Simulation summary

ScMg3Cu4 (P4/mmm); r2SCAN; PDOS(E_F) of scandium 3d orbitals per eV per atom of Sc: 1.22; PDOS(E_F) of copper 3d orbitals per eV per atom of Cu: 0.080
TlMnFeCl6 (P312, No. 149); r²SCAN+U+rVV10; EFG V_zz (Tl): -5.20 ×10²¹ V/m²; EFG asymmetry parameter η at the Tl site: 0.00; EFG V_zz (Mn): 0.51 ×10²¹ V/m²; EFG asymmetry parameter η at the Mn site: 0.01; magnitude of C_Q(Mn): 4.08 MHz; highest-frequency Mn NQR line: 1.22 MHz
LiNiPdO4 (Imma); r²SCAN+U shifted to the HSE06 gap; index of refraction for a-polarized light (589 nm): 2.76; refractive index along the b axis at 589 nm: 2.81; RI at 589 nm (along c): 2.58
Bi16Te3 (R-3m, No. 166); r²SCAN+rVV10; B_0: 36 GPa
La3NiPd (P21/m, No. 11); r2SCAN; magnitude of C_Q(Pd): 122 MHz; highest-frequency Pd NQR line: 36.7 MHz
UIrGe (Pnma, No. 62); r2SCAN; computed band-gap energy (incl. SOC): 0.00 eV [experiment: band gap = 0 eV (a metal, no gap)]
Y2ScZn6Al6 (Fmmm, No. 69), ε_[001] = +2.4%, uniaxial; HISS; volume: 18.2 Å³/atom
In2AlAsS3 (Cm, No. 8); AFQMC on cohesion (against r²SCAN+rVV10); AFQMC correction to the cohesive energy: -0.06 eV atom⁻¹
LiAg2ZnCl6 (P1); r2SCAN; EFG V_zz (Li): 0.08 ×10²¹ V/m²; EFG asymmetry parameter η at the Li site: 0.34; magnitude of C_Q(Li): 0.075 MHz; highest-frequency Li NQR line: 0.038 MHz; EFG V_zz (Zn): 3.94 ×10²¹ V/m²; EFG asymmetry parameter η at the Zn site: 0.38
3R-WSe2, +1% (0001) biaxial strain; GFN1-xTB (tight binding) (remark: doubtful: it relaxed to a cell whose proportions differ from the given one's by over 8%); volume: 19.0 Å³/atom [experiment: unstrained WSe2 (P63/mmc): volume = 20.26 Å³/atom (diffraction)]
chalcopyrite GaAlAs2, C_As; HSE06; acceptor ionization energy (0/-): 0.05 eV; charge-state transition level (0/-) under the CBM: 2.03 eV
VBSe3 (R-3, No. 148); r²SCAN+rVV10; ρλ figure of merit along the worst transport axis: 43.7 ×10⁻¹⁶ Ω m²; spin polarization of the current: 47 %
Ag2Mo2O7 (P-1), Fe on Mo's site, site 2i at 0.33 0.32 0.75; r²SCAN with HSE06 band edges; PL band width W(300 K) for hole capture by the -2 state: 0.52 eV
inverse spinel CoGa2O4 (Imma, No. 74), 300 K; r²SCAN+U; third- to second-order force ratio F_3/F_2 in percent at classical thermal displacements: 16; 4ph percentage of the scattering rate of heat-carrying modes: 3; percentage of lattice thermal conductivity from wave-like tunnelling: 2
Sc5Ga2Sb2 (Cmce, No. 64); r2SCAN; computed band gap: 0.00 eV
Cs2Pd3Se4 (Fmmm, No. 69); Boltzmann equation in r²SCAN; proportion of κ_L due to wave-like phonon tunnelling at room temperature (Boltzmann equation, r2SCAN): 3.94 %; κ_ph anisotropy (most conductive over least conductive direction) at room temperature in r2SCAN: 7.23; lowest directional κ_L at room temperature (r2SCAN): 0.31 W/m-K; mean phonon Γ/ω (r2SCAN, 300 K): 1.5 %; BTE-calculated mean phonon thermal conductivity κ_ph at room temperature using the r²SCAN functional: 1.54 W/m-K